According to DFT (PBE), Au [Fm-3m] has a volume of 18 Å³ per atom. When it is measured, the volume is 16.88 Å³/atom (293 K, diffraction).
At the r2SCAN+U level, TlCuCoWO6 [P1] (remark: the magnetic order is undecided) shows a largest site-resolved magnetic moment of 2.57 μ_B, a magnetization of 0.00 T and an energy gain of the FM state over the most stable alternative spin configuration of 0.0 meV per magnetic atom.
According to PET-OMAD-S (machine-learned potential), Ta2NbB6 [R-3m] has a Hill-averaged shear modulus GH of 186.4 GPa, a Young's modulus E in the Hill approximation of 452.6 GPa, a maximum phonon frequency at Γ (simulation cell) of 785.8 cm-1, an energy of mixing ΔE_mix (reference states: TaB2 and NbB2, both in space group P6/mmm) of -4.758 meV per atom, a νH of 0.214 and a speed of sound (longitudinal, polycrystalline) of 6.956 km/s.
At the DFT (r2SCAN) level, Cs2MgSiO4 [I-4] shows a high-frequency dielectric constant ε∞ of 2.96, a lowest zone-center optical phonon frequency of 12 cm-1 and a max. Gamma-point phonon frequency (incl. LO/TO splitting) of 988 cm-1.